First-principles data

Within DFT-r2SCAN, Lu6B4O22C4 (space group P21/c, monoclinic) is found to have a computed min. direct gap of 3.97 eV.
MoCr2Na3O6 (space group C2/m, monoclinic) was studied in DFT-r2SCAN (remark: the magnetic order is undecided), where its magnetic moment per atom equals 0.25 μ_B/atom.
InAg2Mg (space group Fm-3m, cubic) was studied in DFT-PBEsol, where its atomic volume equals 18.3 Å³/atom.
In experiments on ScAgSe2 (P212121), the density is 5.33 g/cm³ (orthorhombic, AgErSe2 type, X-ray density). Within DFT-r2SCAN, ScAgSe2 (space group P212121, orthorhombic) is found to have a mass per unit volume of 5.78 g/cm³, an E_compound − E_competing phases of 18 meV per atom and a cohesive energy of 4.25 eV/atom.
Experimentally, CaLi2GeO4 (I-42m) has a volume of 10.89 Å³/atom (diffraction). CaLi2GeO4 (space group I-42m, tetragonal) was studied in DFT-r2SCAN, where its atomic volume equals 10.8 Å³/atom.
CaLi2NaF5 (space group P4/mmm, tetragonal) was studied in DFT-r2SCAN, where its mass per unit volume equals 2.76 g/cm³, its E_compound − E_competing phases equals 79 meV per atom and its cohesive energy equals 4.59 eV/atom.
Within r²SCAN+rVV10, K2PtBr4 (space group P4/mmm) is found to have a mass per unit volume of 4.33 g/cm³, an E_compound − E_competing phases of 36 meV per atom and a cohesive energy of 3.25 eV/atom.
Al3PAs2 (space group I-4m2) (on the lattice of Al3PSb2) was studied in DFT-r2SCAN, where its directionally averaged hole effective mass (harmonic mean) equals 0.230 mₑ.